{"formula": "alpha-Al2O3", "sg": "R-3c", "case": "C on Al's site next to Ti on Al's site", "xc": "PBE0", "remark": "C_Al–Ti_Al(0) has rearranged away from the named sites", "E_bind for C_Al^{0} + Ti_Al^{0} ⇌ (C_Al–Ti_Al)^{0} (isolated defects minus complex) [eV]": 1.30}
{"formula": "La5Pd5Zn2", "sg": "C2/m", "xc": "r²SCAN", "bare intraband plasma frequency ħω_p [eV]": 2.83, "lowest principal unscreened plasma frequency [eV]": 2.22, "lowest plasmon frequency [eV]": 11.02, "quasi-static Q_LSPR (−ε_1/ε_2) at 633 nm": 0.32, "absorptance averaged over the solar spectrum in the opaque limit [%]": 42, "visible transmittance T_vis at a film thickness of 10 nm [%]": 36}
{"formula": "tetragonal Ba2MgZn4Ga3", "sg": "#115", "xc": "r²SCAN", "average QTAIM charge of Ba [e]": 1.19, "average QTAIM charge of Mg [e]": 1.34, "average QTAIM charge of Zn [e]": -0.52, "average QTAIM charge of Ga [e]": -0.55}
{"formula": "tetragonal GdNiSb2", "sg": "#129", "xc": "r²SCAN", "DOS at E_F with SOC [per eV per atom]": 0.55}
{"formula": "K3PaGe2O8", "sg": "P-3m1", "xc": "HSE06", "computed band gap E_g [eV]": 4.21}
{"formula": "orthorhombic LaGaO3", "sg": "#74", "case": "p-type conduction", "xc": "r2SCAN+SOC", "S at carrier concentration 1e+18 cm⁻³ and T = 300 K [uV/K]": 740, "S at carrier concentration 1e+19 cm⁻³ and T = 300 K [uV/K]": 542, "S at carrier concentration 1e+20 cm⁻³ and T = 300 K [uV/K]": 348, "S at carrier concentration 1e+21 cm⁻³ and T = 300 K [uV/K]": 175}
{"formula": "orthorhombic Ag2WO4", "sg": "#34", "xc": "revPBE+D3", "remark": "without LO-TO splitting", "highest-frequency Γ mode without LO–TO splitting [1/cm]": 858, "experimental value": "Ag2WO4 (Fd-3m): highest zone-centre phonon = 912 cm⁻¹ (powder, micro-Raman)"}
{"formula": "tetragonal Mg3HfPt12", "sg": "#123", "xc": "r²SCAN", "Im ε_inter at ħω = 3 eV": 15, "Im ε_inter at ħω = 5 eV": 6.9}